Simulation summary

CsC8 (P6/mmm)
functional: DFT-r2SCAN
ħω_p: 3.9 eV
square root of the mean-square Fermi velocity: 0.62 ×10⁶ m/s
DOS at E_F summed over both spin channels: 0.22 per eV per atom
total e–ph coupling constant: 0.38
electron–phonon transport coupling constant λ_tr: 0.41
phonon energy ħω where cumulative λ_tr(ω) reaches λ_tr/2: 86 meV
measured: CsC8 (phase not stated): plasma energy = 2 eV (single crystal, along c, approximate, effective Drude value, E parallel to c, polarized optical reflectance)

Er6Cu16Al7 (Fm-3m)
functional: DFT-r2SCAN
ħω_p: 2.3 eV
square root of the mean-square Fermi velocity: 0.29 ×10⁶ m/s
logarithmic average phonon frequency ω_log: 15 meV
coupling-weighted RMS phonon energy: 19 meV
electron-phonon coupling constant λ times mean square phonon energy: 110 meV²
phonon energy at 50% of the integrated e-ph coupling strength λ: 14 meV

C16 Zr2Ni (I4/mcm)
functional: DFT-r2SCAN
ħω_p: 3.1 eV
square root of the mean-square Fermi velocity: 0.25 ×10⁶ m/s
DOS at E_F summed over both spin channels: 1.03 per eV per atom
total e–ph coupling constant: 0.77
electron–phonon transport coupling constant λ_tr: 0.77
phonon energy ħω where cumulative λ_tr(ω) reaches λ_tr/2: 14 meV

CaCu2Ge2 (I4/mmm)
functional: DFT-r2SCAN
plasma frequency along the a axis: 5.5 eV
plasma energy along the c axis: 6.9 eV

TiCu2P (I41/amd)
functional: DFT-r2SCAN
ħω_p: 3.1 eV
square root of the mean-square Fermi velocity: 0.30 ×10⁶ m/s
DOS at E_F summed over both spin channels: 0.53 per eV per atom
total e–ph coupling constant: 0.46
electron–phonon transport coupling constant λ_tr: 0.39
phonon energy ħω where cumulative λ_tr(ω) reaches λ_tr/2: 24 meV

NdPd2Si (Pnma)
functional: DFT-r2SCAN
plasma frequency along the a axis: 2.6 eV
ω_p (E ∥ b): 2.6 eV
plasma energy along the c axis: 1.7 eV

CaIr2Ge2 (I4/mmm)
functional: DFT-r2SCAN
ħω_p: 4.3 eV
square root of the mean-square Fermi velocity: 0.72 ×10⁶ m/s
DOS at E_F summed over both spin channels: 0.25 per eV per atom
total e–ph coupling constant: 0.24
electron–phonon transport coupling constant λ_tr: 0.25
phonon energy ħω where cumulative λ_tr(ω) reaches λ_tr/2: 14 meV

ThRu (Cmcm)
functional: DFT-r2SCAN
plasma frequency along the a axis: 4.8 eV
ω_p (E ∥ b): 2.6 eV
plasma energy along the c axis: 4.9 eV

Ba3Al2Sn2 (Immm)
functional: DFT-r2SCAN
ħω_p: 2.0 eV
square root of the mean-square Fermi velocity: 0.39 ×10⁶ m/s
DOS at E_F summed over both spin channels: 0.35 per eV per atom
total e–ph coupling constant: 0.30
electron–phonon transport coupling constant λ_tr: 0.32
phonon energy ħω where cumulative λ_tr(ω) reaches λ_tr/2: 12 meV

ZrTiSbP (P63mc)
functional: PBEsol with spin–orbit coupling
ħω_p: 2.1 eV
square root of the mean-square Fermi velocity: 0.34 ×10⁶ m/s
logarithmic average phonon frequency ω_log: 21 meV
coupling-weighted RMS phonon energy: 27 meV
electron-phonon coupling constant λ times mean square phonon energy: 97 meV²
phonon energy at 50% of the integrated e-ph coupling strength λ: 26 meV

Ho2NiSn6 (Cmmm)
functional: DFT-r2SCAN
ħω_p: 4.6 eV
square root of the mean-square Fermi velocity: 0.79 ×10⁶ m/s
logarithmic average phonon frequency ω_log: 12 meV
coupling-weighted RMS phonon energy: 14 meV
electron-phonon coupling constant λ times mean square phonon energy: 58 meV²
phonon energy at 50% of the integrated e-ph coupling strength λ: 13 meV

SrPdAs (P63/mmc)
functional: DFT-r2SCAN
ħω_p: 4.7 eV
square root of the mean-square Fermi velocity: 0.57 ×10⁶ m/s
DOS at E_F summed over both spin channels: 0.60 per eV per atom
total e–ph coupling constant: 0.52
electron–phonon transport coupling constant λ_tr: 0.61
phonon energy ħω where cumulative λ_tr(ω) reaches λ_tr/2: 9.8 meV

Nb4AlC3 MAX phase
functional: DFT-r2SCAN
plasma frequency along the a axis: 3.4 eV
plasma energy along the c axis: 2.1 eV

TbRhSn (P-62m)
functional: DFT-r2SCAN
ħω_p: 3.3 eV
square root of the mean-square Fermi velocity: 0.40 ×10⁶ m/s
logarithmic average phonon frequency ω_log: 6.4 meV
coupling-weighted RMS phonon energy: 11 meV
electron-phonon coupling constant λ times mean square phonon energy: 77 meV²
phonon energy at 50% of the integrated e-ph coupling strength λ: 7.9 meV

Sr2Sn2AsP (P4mm)
functional: DFT-r2SCAN
plasma frequency along the a axis: 4.8 eV
plasma energy along the c axis: 1.8 eV

SnTaS2 (P63/mmc)
functional: PBEsol with spin–orbit coupling
ħω_p: 4.4 eV
square root of the mean-square Fermi velocity: 0.67 ×10⁶ m/s
DOS at E_F summed over both spin channels: 0.33 per eV per atom
total e–ph coupling constant: 0.51
electron–phonon transport coupling constant λ_tr: 0.50
phonon energy ħω where cumulative λ_tr(ω) reaches λ_tr/2: 12 meV
measured: electron–phonon coupling constant = 0.57 (polycrystal, by McMillan's formula, McMillan formula from Tc and Debye temperature)

DyCdGa (P-62m)
functional: DFT-r2SCAN
plasma frequency along the a axis: 1.2 eV
plasma energy along the c axis: 2.5 eV

Mn3Pt (P-4m2)
functional: DFT-PBEsol
spin-resolved plasma frequency ω_p (each spin): 2.3 eV
DOS at E_F per spin channel: 0.74 per eV per atom
electron–phonon coupling constant λ for each spin channel: 0.92
transport EPC parameter in each spin channel: 0.83

NbNi6Al (P4/mmm)
functional: DFT-r2SCAN
ħω_p: 2.2 eV
square root of the mean-square Fermi velocity: 0.38 ×10⁶ m/s
logarithmic average phonon frequency ω_log: 21 meV
coupling-weighted RMS phonon energy: 25 meV
electron-phonon coupling constant λ times mean square phonon energy: 43 meV²
phonon energy at 50% of the integrated e-ph coupling strength λ: 23 meV

HoRu3B2 (P6/mmm)
functional: DFT-r2SCAN
ħω_p: 4.6 eV
square root of the mean-square Fermi velocity: 0.42 ×10⁶ m/s
logarithmic average phonon frequency ω_log: 13 meV
coupling-weighted RMS phonon energy: 23 meV
electron-phonon coupling constant λ times mean square phonon energy: 390 meV²
phonon energy at 50% of the integrated e-ph coupling strength λ: 15 meV

ZrPtCu4 (F-43m)
functional: DFT-r2SCAN
ħω_p: 2.6 eV
square root of the mean-square Fermi velocity: 0.41 ×10⁶ m/s
DOS at E_F summed over both spin channels: 0.21 per eV per atom
total e–ph coupling constant: 0.13
electron–phonon transport coupling constant λ_tr: 0.13
phonon energy ħω where cumulative λ_tr(ω) reaches λ_tr/2: 14 meV

A15 Zr3Au (Pm-3n)
functional: PBEsol with spin–orbit coupling
ħω_p: 3.8 eV
square root of the mean-square Fermi velocity: 0.32 ×10⁶ m/s
DOS at E_F summed over both spin channels: 1.09 per eV per atom
total e–ph coupling constant: 0.64
electron–phonon transport coupling constant λ_tr: 0.65
phonon energy ħω where cumulative λ_tr(ω) reaches λ_tr/2: 14 meV

Sc2FeRh5B2 (P4/mbm)
functional: DFT-PBEsol
ħω_p (majority spin): 2.5 eV
majority-spin density of states at the Fermi level: 0.21 per eV per atom
λ_ep for majority-spin carriers: 0.31
transport EPC parameter in the majority spin channel: 0.32
spin-resolved plasma frequency (minority channel): 1.9 eV
density of states at the Fermi energy in the minority spin channel: 0.25 per eV per atom

La2RhIrB2N2 (P-4m2)
functional: DFT-r2SCAN
ħω_p: 3.7 eV
square root of the mean-square Fermi velocity: 0.63 ×10⁶ m/s
DOS at E_F summed over both spin channels: 0.18 per eV per atom
total e–ph coupling constant: 0.26
electron–phonon transport coupling constant λ_tr: 0.25
phonon energy ħω where cumulative λ_tr(ω) reaches λ_tr/2: 26 meV